{"formula": "Mg3Sb2 (La2O3 type, P-3m1, Z = 1)", "source": "measured", "volume of the conventional unit cell [Å³]": 132}
{"formula": "C9H8S (P-1, 36 atoms per cell, 100 K, diffraction)", "source": "measured", "volume of the conventional unit cell [Å³]": 344}
{"formula": "YMg2Cu9 (hexagonal, ordered CeNi3-derived, P63/mmc, Z = 2, 300 K, powder x-ray diffraction)", "source": "measured", "volume of the conventional unit cell [Å³]": 350}
{"formula": "PbO2 (rutile, P42/mnm, Z = 2)", "source": "measured", "volume of the conventional unit cell [Å³]": 82}
{"formula": "C9H8O4 (P-1, Z = 2, 150 K, diffraction)", "source": "measured", "volume of the conventional unit cell [Å³]": 422}
{"formula": "SiC (3C, F-43m, 8 atoms per cell, 300 K)", "source": "measured", "volume of the conventional unit cell [Å³]": 83}
{"formula": "Cd (P63/mmc, 2 atoms per cell)", "source": "measured", "volume of the conventional unit cell [Å³]": 43}
{"formula": "Cr (bcc, Im-3m, 2 atoms per cell, 293 K)", "source": "measured", "volume of the conventional unit cell [Å³]": 24}
{"formula": "BiSCl (Pnma, 12 atoms per cell, powder X-ray diffraction)", "source": "measured", "volume of the conventional unit cell [Å³]": 309}
{"formula": "EuWO4 (scheelite type, I41/a, 24 atoms per cell)", "source": "measured", "volume of the conventional unit cell [Å³]": 350}
{"formula": "SrAl2Pt3 (P6/mmm, Z = 1, 293 K, diffraction)", "source": "measured", "volume of the conventional unit cell [Å³]": 108}
{"formula": "TlInTe2 (I4/mcm, Z = 4, diffraction)", "source": "measured", "volume of the conventional unit cell [Å³]": 516}
{"formula": "BaIrP (P213, Z = 4)", "source": "measured", "volume of the conventional unit cell [Å³]": 279}
{"formula": "N2H14CuC6O6 (P21, 58 atoms per cell, 296 K, diffraction)", "source": "measured", "volume of the conventional unit cell [Å³]": 513}
{"formula": "Cu3Sn (Cmcm, Z = 16, 293 K, diffraction)", "source": "measured", "volume of the conventional unit cell [Å³]": 914}
{"formula": "Ba3AlF9 (Pnma, 104 atoms per cell, diffraction)", "source": "measured", "volume of the conventional unit cell [Å³]": 1670}